| Formula | Symmetry | System | Functional | Remark | Result | measured |
|---|---|---|---|---|---|---|
| CoMnGaO4 | P4_122 | - | HSE06 | - | computed direct gap E_g^dir 3.37 eV | - |
| RbLu(SeO4)2 | P-3 | - | HSE06 | - | computed direct gap E_g^dir 6.12 eV; computed fundamental gap including spin–orbit effects 6.05 eV | - |
| KTaO3 | Pm-3m | on the r2SCAN structure | r2SCAN0 | - | computed direct gap E_g^dir 5.29 eV | smallest direct gap = 4.15 eV (295 K, spectroscopic ellipsometry) |
| BaSrFe4O8 | Cmc2_1 | - | HSE06 | - | computed direct gap E_g^dir 4.53 eV | - |
| Sn2OF2 | C2/m | - | HSE06 | - | computed direct gap E_g^dir 3.28 eV; computed fundamental gap including spin–orbit effects 3.11 eV; computed smallest same-k valence-to-conduction gap with SOC 3.26 eV | - |
| Ba2SrUO6 | R-3 | - | HSE06 | - | computed direct gap E_g^dir 4.21 eV; computed fundamental gap including spin–orbit effects 3.87 eV; computed smallest same-k valence-to-conduction gap with SOC 3.90 eV | - |
| BaPb2GeCl8 | P2/m | - | HSE06 | - | computed direct gap E_g^dir 4.37 eV; computed fundamental gap including spin–orbit effects 3.77 eV; computed smallest same-k valence-to-conduction gap with SOC 3.86 eV | - |
| AgF2 | Cmce | - | HSE06 | - | computed direct gap E_g^dir 2.75 eV | AgF2 (alpha-AgF2, Pbca): band gap = 2.2 eV (ceramic, spectroscopic ellipsometry) |
| ZnGa2S4 | P-42m | - | HSE06 | - | computed direct gap E_g^dir 3.18 eV; computed fundamental gap including spin–orbit effects 3.16 eV | - |
| K2SnSi3O9 | P6_3/m | - | HSE06 | - | computed direct gap E_g^dir 6.26 eV; computed fundamental gap including spin–orbit effects 5.95 eV; computed smallest same-k valence-to-conduction gap with SOC 6.26 eV | - |
| Cu2ZrSeS2 | C2/m | - | HSE06 | - | computed direct gap E_g^dir 1.18 eV; computed fundamental gap including spin–orbit effects 1.03 eV | - |
| SrBiCoRuO6 | Pc | - | HSE06 | - | computed direct gap E_g^dir 2.23 eV | - |
| ZnMnO2 | P3m1 | - | HSE06 | - | computed direct gap E_g^dir 1.74 eV | - |
| Cs2AgInCl6 double perovskite | - | - | HSE06 | - | computed direct gap E_g^dir 2.37 eV; computed fundamental gap including spin–orbit effects 2.35 eV | - |
| CeOs4P12 | Im-3 | - | r2SCANh | - | computed direct gap E_g^dir 0.57 eV | optical gap = 0.3 eV (filled skutterudite, optical) |
| V2O5 | Cc | - | GW (G0W0 from r2SCAN) | - | computed direct gap E_g^dir 3.25 eV; VBM quasiparticle weight Z 0.70; Z factor at the conduction band edge 0.71 | V2O5 (Pmmn): smallest direct gap = 2.3 eV (powder, diffuse reflectance) |
| Ca2NI | P63/mmc | - | GW (G0W0 from r2SCAN) | - | computed direct gap E_g^dir 3.78 eV; VBM quasiparticle weight Z 0.74; Z factor at the conduction band edge 0.81; computed fundamental gap including spin–orbit effects 3.64 eV; computed smallest same-k valence-to-conduction gap with SOC 3.64 eV | - |
| Sn2(SO4)F2·H2O | P2_1/c | - | HSE06 | - | computed direct gap E_g^dir 4.97 eV; computed fundamental gap including spin–orbit effects 4.78 eV; computed smallest same-k valence-to-conduction gap with SOC 4.93 eV | - |
| Ba2Bi2CuZnF14 | C2/c | - | HSE06 | - | computed direct gap E_g^dir 4.87 eV; computed fundamental gap including spin–orbit effects 4.81 eV | - |
| NaNbO3 | R-3c | - | r2SCANh | - | computed direct gap E_g^dir 5.40 eV; computed fundamental gap including spin–orbit effects 5.39 eV; ρ 4.21 g/cm3; ΔE vs. competing phases 15 meV/atom | NaNbO3 (Pbcm): smallest direct gap = 4.45 eV (295 K, spectroscopic ellipsometry), optical gap = 3.5 eV (at an unstated temperature, by electron energy-loss spectroscopy, on a polycrystal); NaNbO3 (lueshite, Pbcm): density = 4.575 g/cm³ (X-ray density) |
| Co3Ta4Se12 | P-1 | - | HSE06 | - | computed direct gap E_g^dir 0.39 eV; computed fundamental gap including spin–orbit effects 0.36 eV | - |
| Pd3(AsO4)2 | P-1 | - | HSE06 | - | computed direct gap E_g^dir 2.56 eV; computed fundamental gap including spin–orbit effects 2.54 eV | - |
| BiCrIrO6 | P4_2nm | - | HSE06 | - | computed direct gap E_g^dir 0.55 eV | - |
| Na2LiSb | P6_3/mmc | - | HSE06 | - | computed direct gap E_g^dir 1.36 eV; computed fundamental gap including spin–orbit effects 1.17 eV; computed smallest same-k valence-to-conduction gap with SOC 1.17 eV | - |
| CeCuOSe | P4/nmm | - | HSE06 | - | computed direct gap E_g^dir 2.54 eV | - |
| Cs2Pb3F8 | C2/m | - | r2SCAN | - | computed direct gap E_g^dir 3.78 eV; computed fundamental gap including spin–orbit effects 3.40 eV | - |
| Cs2CuBr5 | I4mm | - | HSE06 | - | computed direct gap E_g^dir 1.13 eV; computed fundamental gap including spin–orbit effects 0.83 eV | - |
| Rb4Ge(P2S6)2 | C2/c | - | HSE06+D3 | - | computed direct gap E_g^dir 3.18 eV | - |
| Rb2AcReN4 | Pmn2_1 | - | HSE06 | - | computed direct gap E_g^dir 3.01 eV; computed fundamental gap including spin–orbit effects 2.99 eV; computed smallest same-k valence-to-conduction gap with SOC 2.99 eV | - |
| Nd2O2Te | I4/mmm | - | HSE06 | 4f levels left out | computed direct gap E_g^dir 2.96 eV; computed fundamental gap including spin–orbit effects 2.16 eV; computed smallest same-k valence-to-conduction gap with SOC 2.69 eV | - |
| PbLaMgTaO6 | R3 | - | r2SCAN | - | computed direct gap E_g^dir 4.01 eV | - |
| Li7SbS2 | Imm2 | - | HSE06 | - | computed direct gap E_g^dir 1.65 eV; computed fundamental gap including spin–orbit effects 1.63 eV | - |